First-principles data

[PBEsol+DMFT] Cu3Au-type NiPt3: Sommerfeld parameter γ = 27.588 mJ/(mol K²)
[r2SCAN+U+rVV10] Fr2FeCl6 [Fm-3m]: hull distance = 73 meV/atom, density of states at the Fermi level = 0.58 per eV per atom, Sommerfeld parameter γ from the bare DOS at E_F = 12.33 mJ/(mol K²), density = 4.43 g cm⁻³, formation energy with SOC = -1.492 eV atom⁻¹
[r²SCAN] NaAgO [I4/mmm]: vibrational entropy at 50 K = 11.1 J/(mol K), vibrational entropy at 100 K = 30.9 J/(mol K), vibrational entropy at 200 K = 63.9 J/(mol K), vibrational entropy at 298 K = 88.5 J/(mol K), vibrational entropy at 600 K = 136.8 J/(mol K), vibrational entropy at 1000 K = 174.3 J/(mol K)
[PBEsol+DMFT] CuS2F [C2221]: Sommerfeld parameter γ = 1.092 mJ/(mol K²)
[r²SCAN] Ba4CaMg [P4/mmm]: hull distance = 22 meV/atom, cohesive energy (E_coh) = 2.00 eV atom⁻¹, density of states at the Fermi level = 0.95 per eV per atom, Sommerfeld parameter γ from the bare DOS at E_F = 13.44 mJ/(mol K²), density = 3.11 g cm⁻³
[PBEsol] FeAsS [P21/c], at 1.5 GPa: lowest zone-center optical phonon frequency (negative if imaginary) = 143.6 1/cm, mean coefficient of linear thermal expansion at T = 300 K = 6.808 ppm/K, Grüneisen parameter at 300 K = 1.382, heat capacity C_p at 300 K = 63.48 J/(mol K), 298.15 K entropy = 60.36 J/(mol K) [measured: FeAsS (P21/c) at ambient pressure: linear thermal expansion coefficient = 10.3 10⁻⁶/K (300 to 673 K, in situ synchrotron X-ray diffraction); FeAsS (arsenopyrite, P21/c) at ambient pressure: heat capacity = 70.17 J/(mol K) (273 to 373 K, mean over 0-100 C), standard entropy = 68.5 J/(mol K) (298 K)]
[r²SCAN] Ti8Cu3Zn [P4/mmm]: hull distance = 1 meV/atom, cohesive energy (E_coh) = 4.35 eV atom⁻¹, density of states at the Fermi level = 0.51 per eV per atom, Sommerfeld parameter γ from the bare DOS at E_F = 14.5 mJ/(mol K²), density = 5.73 g cm⁻³
[r²SCAN] SrLa2In2 [P4/mbm]: hull distance = 58 meV/atom, cohesive energy (E_coh) = 3.40 eV atom⁻¹, density of states at the Fermi level = 0.68 per eV per atom, Sommerfeld parameter γ from the bare DOS at E_F = 8.00 mJ/(mol K²), density = 5.59 g cm⁻³
[PBEsol+DMFT] HfV5C3N3 [P3m1]: Sommerfeld parameter γ = 20.28 mJ/(mol K²)
[r²SCAN] Cu3Sb: volume change relative to the constituent elements = -11.3 %, formation enthalpy ΔH_f = 38.76 kJ/mol, formation energy relative to competing phases = 38.8 kJ/mol, Young's modulus = 71.9 GPa, volume modulus of elasticity = 98 GPa, modulus of rigidity = 26 GPa
[r2SCAN+rVV10] PbO–Al2O3–Bi2O3–TeO2 glass (30.4 mol% PbO, 9.9 mol% Al2O3, 7 mol% Bi2O3, 52.6 mol% TeO2) (remark: a learned potential made the glass): vibrational entropy at 300 K = 3.15 k_B per atom, zero-point vibrational energy = 60.0 meV/atom
[r2SCAN, harmonic, at constant volume] SrAg [Cmcm]: harmonic heat capacity C_V at 298 K (r2SCAN) = 49.2 J/(mol K)
[r2SCAN+U] RbNi3(CO3)4 [R32]: hull distance = 88 meV/atom, density of states at the Fermi level = 0.26 per eV per atom, Sommerfeld parameter γ from the bare DOS at E_F = 12.0 mJ/(mol K²), density = 3.92 g cm⁻³
[r2SCAN+rVV10, harmonic, at constant volume] InGa2Te3 [C2/m]: harmonic heat capacity C_V at 298 K (r2SCAN) = 144.0 J/(mol K)
[r²SCAN] Ba2Au3Zn6 [P-62m]: hull distance = 85 meV/atom, cohesive energy (E_coh) = 2.49 eV atom⁻¹, density of states at the Fermi level = 0.47 per eV per atom, Sommerfeld parameter γ from the bare DOS at E_F = 12.2 mJ/(mol K²), density = 8.57 g cm⁻³, formation energy with SOC = -0.387 eV atom⁻¹
[r²SCAN] Y6GaS5 [C2/m]: hull distance = 3 meV/atom, cohesive energy (E_coh) = 5.57 eV atom⁻¹, density of states at the Fermi level = 0.33 per eV per atom, Sommerfeld parameter γ from the bare DOS at E_F = 9.2 mJ/(mol K²), density = 4.80 g cm⁻³